Calculated properties

In₃Ta₃O₆(BO₃)₂ (space group P31m) was studied in r2SCAN+rVV10, where its formation energy from the elements equals -2.46 eV atom⁻¹.

Within r2SCAN, from the Fermi surface, La₅Ru₂ (space group C2/c) is found to have a mean intraband plasma frequency of 1.91 eV.

Within r2SCAN+rVV10, Na-ordered P2-NaCo₂O₄ (remark: the magnetic order is undecided) is found to have a total magnetic moment per atom of 0.00 μB/atom.

Within DFT (PBEsol), TaRhRu2 (space group P4/mmm) is found to have an elastic stiffness coefficient c13 of 238.3 GPa, an elastic stiffness coefficient c33 of 423.7 GPa, an elastic stiffness coefficient c44 of 212.1 GPa, an intraband plasma frequency ωp (isotropic average) of 7.080 eV, a Drude plasma frequency for light polarized in the basal plane of 7.080 eV and a bare c-axis plasma frequency ωp,c of 7.081 eV.

HfMoTe (space group P4/nmm) was studied in r2SCAN meta-GGA, where its line resistivity at 8 nm linewidth and 300 K (square cross-section, r2SCAN) equals 82.1 micro-ohm cm.

LiAg2AuCl6 (space group P-1) was studied in r2SCAN+rVV10, where its mean atomic volume equals 22.1 Å3/atom.

Within r2SCAN meta-GGA, neutral antisite Li on the Ta sublattice in Li₂TaNbO₆ (space group R3) (supercell of 40 atoms) is found to have a net magnetic moment of the simulation cell (spin only) of 4 μ_B and a maximum local spin moment of 0.924 μ_B.

Within DFT (PBE), ThAsTe (space group I4/mmm) is found to have a D_calc of 8.76 g/cc, an E_coh per atom of 5.08 eV atom⁻¹ and a D(EF) of 0.30 per eV per atom.

Within PET-OMAD-S (machine-learned potential), B2 ruthenium monosilicide is found to have a mean atomic volume of 12.3 Å3/atom.

Within DFT (PBEsol), B1 zirconium mononitride (+2.4% (001) biaxial strain) is found to have a phonon contribution to the basal-plane electrical resistivity at 300 K of 15.47 micro-ohm cm, a phonon-limited electrical resistivity ρc at 300 K of 11.18 micro-ohm cm, an e-ph coupling constant of 0.784 and an average distance an electron travels between collisions at 300 K of 5.106 nm. As measured, unstrained ZrN (Fm-3m) has an electron–phonon coupling constant of 0.6266 (by McMillan's formula). As measured, unstrained ZrN (cubic (A1), Fm-3m) has a resistivity of 13.6 μΩ cm.

Within PET-OMAD-S (machine-learned potential), NbCu (space group P63/mmc) is found to have a lowest zone-center optical phonon frequency (negative if imaginary) of 157.1 cm^-1.

Within r2SCAN+D4, silver iodate (space group Pbca) (orbitals: Ag I O) is found to have an exfoliation energy (E_exf) of 42.0 meV/Å^2, a relative Ag-s weight at the valence band edge of the isolated layer of 1 %, an Ag d character at the valence band maximum of the free-standing monolayer of 45 %, a relative I-s weight at the valence band edge of the isolated layer of 3 %, an I p contribution to the monolayer valence band maximum of 2 % and a relative O-s weight at the valence band edge of the isolated layer of 0.0 %.

TiMo (space group Fd3̄m) was studied in r2SCAN meta-GGA, where its mean atomic volume equals 16.0 Å3/atom.

Within r2SCAN meta-GGA, strontium tantalum oxynitride (space group Imma) is found to have a mean atomic volume of 13.1 Å3/atom.

Within r2SCAN meta-GGA, BaSrCd₄ (space group Imm2) is found to have a D_calc of 6.12 g/cc, a formation energy with respect to competing phases of 8 meV/atom, an E_coh per atom of 1.72 eV atom⁻¹ and a D(EF) of 0.62 per eV per atom.

A 2D sheet of Pt₃Se₄Te₂ (space group P3m1) (layer count 1) was studied in PBE+D3(BJ), where its cleavage energy equals 0.84 J m-2.